DFT results

Formula & Symmetry & System & Theory & Volume [Å³ per atom] & experimental value \\
\hline
tetragonal CsCl$_2$ & #139 & - & AM05 & 41.3 & - \\
tetragonal Hf$_2$Ru & #139 & - & DFT-PBEsol & 18.0 & - \\
Li2MgSnSe4 & I-4 & - & DFT (LDA) & 24.5 & - \\
TiVH4 & R-3m & - & DFT-r2SCAN & 6.8 & - \\
orthorhombic C$_7$H$_{13}$Cl$_2$N & #19 & P = 2 GPa & HSE06+D3(BJ) & 8.2 & C7H13Cl2N (P212121) at ambient pressure: volume = 9.96 Å³/atom (293 K, diffraction) \\
hexagonal Ag$_3$Nb$_4$S$_8$ & #186 & - & DFT-r2SCAN & 19.3 & - \\
tetragonal Hf$_2$InGa & #123 & - & optB86b-vdW & 19.6 & - \\
Ca4Pd & Pm-3m & - & DFT-HSE06 & 37.7 & - \\
TlCl & Pm-3m & - & revPBE & 32.1 & volume = 29.68 Å³/atom (diffraction) \\
hexagonal ErMn$_3$B$_2$ & #191 & - & DFT-r2SCAN & 12.0 & - \\
trigonal Mg$_2$CdO$_3$ & #164 & P = 2 GPa & DFT-PBEsol & 10.5 & - \\
Cd2Be3S2Te3 & R3m & - & PET-OMAD-S+D3(BJ) (machine-learned potential) & 22.3 & - \\
monoclinic ZnGa$_3$ & #8 & - & DFT-r2SCAN & 18.6 & - \\
triclinic P$_8$Se$_3$S & #1 & - & rVV10 & 23.8 & - \\
orthorhombic NaFePO$_4$ & #62 & - & r²SCAN+U & 11.1 & volume = 11.43 Å³/atom (296 K, diffraction) \\
InPuSn2Cl8 & P-1 & - & r²SCAN+rVV10 & 30.2 & - \\
C7H19Cl2CuN3 & P-1 & - & r²SCAN+rVV10 & 8.6 & - \\
hexagonal TiMnAs & #189 & parallel spin alignment & AM05 & 13.3 & - \\
triclinic BaLa$_2$Co$_3$O$_9$ & #2 & - & r²SCAN+U & 12.0 & - \\
Rb4HCl2F & P2/m & - & r²SCAN+rVV10 & 29.0 & - \\
fct CoPt & - & +3% biaxial strain parallel to (001) & MEAM (force field) & 13.8 & unstrained CoPt (P4/mmm): volume = 13.34 Å³/atom (diffraction) \\
monoclinic Sr$_2$GeO$_4$ & #14 & - & SevenNet-0+D3(BJ) (machine-learned potential) & 15.0 & - \\
KY2Th6Al14Te2 & P-6m2 & - & DFT-r2SCAN & 25.3 & - \\
monoclinic HgPu(PO$_4$)$_2$ & #12 & - & r²SCAN+U & 15.7 & - \\